Computed values

| compound | space group | case | functional | remark | result | measured |
|---|---|---|---|---|---|---|
| Al2Cu2SeTe3 | C2 | - | HSE | - | formation enthalpy -0.6 eV/atom | - |
| Sr3Ge2B6O16 | P-1 | F on O's site, site 2i at 0.19 0.32 0.99, in the growth that favours it most | r2SCAN with HSE06 band edges | - | defect formation energy at the valence band maximum (q = +1) -1.96 eV; defect formation energy at the valence band maximum (q = 0) 3.12 eV; defect formation energy at the valence band maximum (q = -1) 7.41 eV | - |
| SZr | P4/nmm | calculated at 300 K | r²SCAN | metallic, and in good metals electrons carry most of the heat; the lattice part leaves out scattering by electrons, so may be too high | intragranular κ_lat along the a axis (grain size 100 nm) 7.0 W/m-K; lattice contribution to the thermal conductivity along b within one grain of size 100 nm 7.0 W/m-K; intragrain lattice thermal conductivity along c for a grain size of 100 nm 1.6 W/m-K | - |
| GaMoO6Rh | P42nm | - | r²SCAN | - | band gap pressure coefficient 3.4 meV/GPa; computed dE_g/d ln V -0.79 eV; computed volume deformation potential of the minimum direct band gap -0.88 eV; modulus of hydrostatic compression 229 GPa | - |
| CuInTh2 | Fm-3m | - | r²SCAN | - | G 14.1 GPa; tensile modulus 39.8 GPa | - |
| Sr2Zn | C2/m | - | r²SCAN | - | electric field gradient V_zz at Zn -4.86 ×10²¹ V/m²; Zn-site field-gradient asymmetry parameter 0.28; modulus of the zinc nuclear quadrupole coupling e²Qq/h 14.3 MHz; highest nuclear quadrupole resonance frequency of zinc 4.23 MHz | - |
| ScCo2B2 | Fddd | - | r²SCAN | - | formation enthalpy -0.4 eV/atom | - |
| PaCuPO | P4/nmm | - | r²SCAN | - | magnetic moment at the Pa site 0.62 μB | - |
| Tl2HgCl2F2 | I4/mmm | - | r2SCAN+rVV10 shifted to the HSE06 gap | - | n_∞ 2.01; ε_∞ 4.02; refractive index at 589 nm 2.07; Δn (long-wavelength limit) 0.145; birefringence (λ = 589 nm) 0.173; Abbe number 21 | - |
| C3I3N3 | R-3c | at 3 GPa | DD-r2SCANH | - | computed band gap 4.0 eV | - |
| IRb | P63/mmc | - | GGA-PBEsol | - | atomic volume 49 A^3/atom | IRb (Fm-3m): volume 49.47 Å³/atom (diffraction) |
| WSeS | P-3m1 | F on S's site | r2SCAN+rVV10 with HSE06 band edges | - | PL band width W(300 K) for electron capture by the +1 state 0.33 eV | - |